Computed values

## BeLi2Sb2Zn in P-4m2
r2SCAN+rVV10 results
volume: 18.4 Å³ per atom

## K2O5Ti2 in Fddd
r2SCAN+U results
volume: 16.4 Å³ per atom

## CrFeO4 in I-4m2
r2SCAN+U results
volume: 23.3 Å³ per atom

## L12 Pt3Sn, at 12 GPa
optB88-vdW results
volume: 16.2 Å³ per atom
observed: Pt3Sn (Pm-3m) at ambient pressure: volume 16.00 Å³/atom (diffraction)

## tetragonal C2La in I4/mmm
DFT-PBEsol results
volume: 16.5 Å³ per atom
observed: volume 16.95 Å³/atom (diffraction)

## HgLi2O2 in Amm2
DFT-r2SCAN results
volume: 13.2 Å³ per atom

## rock-salt CZr in Fm-3m
AM05 results
volume: 12.7 Å³ per atom
observed: volume 12.98 Å³/atom (298 K, diffraction)

## As2GaK2Na in Ibam
DFT-PBE results
volume: 28.3 Å³ per atom
observed: volume 27.31 Å³/atom (diffraction)